First-principles data

Ti2Ni8IrPtAl4 (P4/mmm) by r2SCAN, harmonic -> r2SCAN wavenumber of the lowest Γ-point optical phonon (negative when imaginary) 80 cm-1, r2SCAN maximum zone-center phonon frequency without the nonanalytic correction 420 cm-1, lowest phonon frequency at cell-doubling wave vectors from r2SCAN (negative values denote imaginary modes) 48 cm-1, max. imag. phonon freq. (r2SCAN, listed as negative, 0 if none) 0 cm-1, maximum phonon frequency (r2SCAN) 442 cm-1, phonon DOS centroid (r2SCAN) 217 cm-1
MnP-type NiSi (Pnma) by r2SCAN, harmonic -> r2SCAN wavenumber of the lowest Γ-point optical phonon (negative when imaginary) 159 cm-1, r2SCAN maximum zone-center phonon frequency without the nonanalytic correction 413 cm-1, lowest phonon frequency at cell-doubling wave vectors from r2SCAN (negative values denote imaginary modes) 112 cm-1, max. imag. phonon freq. (r2SCAN, listed as negative, 0 if none) 0 cm-1, maximum phonon frequency (r2SCAN) 413 cm-1, phonon DOS centroid (r2SCAN) 264 cm-1; vs lab value: NiSi (Pnma): highest zone-centre phonon 398 cm⁻¹ (film, Raman scattering at room temperature)
BeCoLiSi (No. 216) by r2SCAN, harmonic -> r2SCAN wavenumber of the lowest Γ-point optical phonon (negative when imaginary) 286 cm-1, r2SCAN maximum zone-center phonon frequency without the nonanalytic correction 580 cm-1, lowest phonon frequency at cell-doubling wave vectors from r2SCAN (negative values denote imaginary modes) 93 cm-1, max. imag. phonon freq. (r2SCAN, listed as negative, 0 if none) 0 cm-1, maximum phonon frequency (r2SCAN) 592 cm-1, phonon DOS centroid (r2SCAN) 336 cm-1